Calculated properties

BaAgBiSe3 (P21/m) / HSE06 / cell volume per atom 29.2 Å^3/atom
CaLa2Ru (P21/m) / r2SCAN / 5d-projected electron count per La site in the occupied bands 2.2 / lanthanum 5d band centre (filled states only, Fermi level at zero) -1.61 eV / 4f-projected electron count per La site in the occupied bands 0.2 / lanthanum 4f band centre (filled states only, Fermi level at zero) -1.61 eV / 4d-projected electron count per Ru site in the occupied bands 7.4 / ruthenium 4d band centre (filled states only, Fermi level at zero) -2.02 eV
C5H17N2NaO11P2 (P-1) / r²SCAN+rVV10 / electron effective mass at 14° from the a axis 2.8 m₀ / effective electron mass at 15° to the b* axis 19 m₀
Al5P2AsSb2 (R3m) / PBEsol / lowest zone-center optical phonon frequency (negative if imaginary) 39.40 cm-1
TiSe(10-10)/Cu(111) / r²SCAN+rVV10 / work of interfacial separation 1.67 J/m2 / minimum interfacial distance 2.29 angstrom / contact potential difference Φ(film) − Φ(substrate) -0.803 eV
NiRu3Ir12 (P4/mmm) / r2SCAN / cell volume per atom 13.9 Å^3/atom
inverse trirutile Cr2WO6(110) slab, 3 O termination above Cr4W2O6 / r²SCAN+U / Cr magnetic moment (topmost sites, within atomic spheres) 2.27 μB
Hg2ZnS3 (Cmc21) / r2SCAN / pressure coefficient dω/dp of the highest optical phonon 7.8 cm-1/GPa / γi of the highest-frequency mode 1.60 / minimum of −∂ln ωi/∂ln V over modes with ωi ≥ 50 cm-1 0.0 / K 64 GPa
LiRa3Ti5Ta3O21(201) slab (Cmc21) / r2SCAN / specific surface energy 1.12 J/m2
Mo2CrRuN4 (P3m1), P3m1 order with 4% unlike pairs / optB86b-vdW / near-Fermi-level density of states (DOS, window half-width ≈ 0.4 eV) 0.620 states/eV per atom
AgCuO2 (Pmmm) / HSEsol+SOC (remark: doubtful: the run may have ended in a false, metastable or unconverged electronic or spin state) / computed energy band gap 0.00 eV
Sr2GdMoO6 (P21/c) / r²SCAN+U / maximum on-site magnetic moment 6.83 μB / magnetic polarization J 0.00 T / lowest energy among non-FM spin configurations, referenced to FM -5 meV per magnetic atom
Y2NiRh2Si3 (Amm2) / r2SCAN / resistivity–mean free path product along the worst axis 19.8 ×10⁻¹⁶ Ω m²
Sc3Zr2Sb3 (P63/mcm) / r2SCAN / cell volume per atom 22.9 Å^3/atom
Mg2CuO2Cl2 (I4/mmm) / r2SCAN / near-Fermi-level density of states (DOS, window half-width ≈ 0.2 eV) 0.120 states/eV per atom
IrSbS (Pca21) / HSE06 with spin–orbit coupling / intrinsic a-axis thermopower at 900 K -253 μV/K / intrinsic b-axis thermopower at 900 K -97 μV/K / intrinsic Seebeck coefficient along the c axis at 900 K -69 μV/K
BaSrSn2Se4 (P2/m), selenium vacancy (VSe), Wyckoff 2n, x = 0.26, y = 0.5, z = 0.26 / r²SCAN+rVV10 with HSE06 band edges (remark: further charges may be stable; By its imaginary polar vibration the perfect crystal would distort at 0 K, and these numbers are for the undistorted form) / E_ZPL (hole capture, initial charge 0) 0.91 eV / E_rel (h⁺ capture at q = 0) 0.54 eV / mean phonon energy of the q → q + 1 hole-capture transition with q = 0 10 meV / Huang–Rhys factor S (lower bound, hole capture, q = 0) 56.1 / classical barrier ΔEb for non-radiative hole capture in the 0 charge state 0.06 eV
SrPuCl6 (R-3) / r²SCAN+U / 6d-projected electron count per Pu site in the occupied bands 2.2 / 5f-projected electron count per Pu site in the occupied bands 4.8 / band center ε_5f − E_VBM of occupied Pu states -1.55 eV / 3p-projected electron count per Cl site in the occupied bands 5.4 / band center ε_3p − E_VBM of occupied Cl states -1.32 eV
spinel CuCr2Se4, ε_[111] = -2.25%, uniaxial / HSE06 / computed energy band gap 0.00 eV [expt.: unstrained CuCr2Se4 (spinel, Fd-3m): band gap 0 eV (metallic, no gap)]
CaLaFe2O6 (Pmn21) / r2SCAN / E_hull 5 meV/atom / E_coh 5.77 eV/atom / ρ 5.64 g/cm3
C2H10CeCl3O3 (P-1) / r²SCAN+rVV10 / cell volume per atom 11.6 Å^3/atom [expt.: volume 12.31 Å³/atom (150 K, diffraction)]
PdRu2O6 (P321) / r2SCAN / mean Bader basin volume V_Bader of Pd 11.1 Å3 / mean Bader basin volume V_Bader of Ru 10.4 Å3 / mean Bader basin volume V_Bader of O 10.2 Å3
AgInSn (F-43m) / r2SCAN / cell volume per atom 24.6 Å^3/atom
Mg14FeAlO16 (Pmmm) / r²SCAN+U / electron effective mass m* 0.38 m₀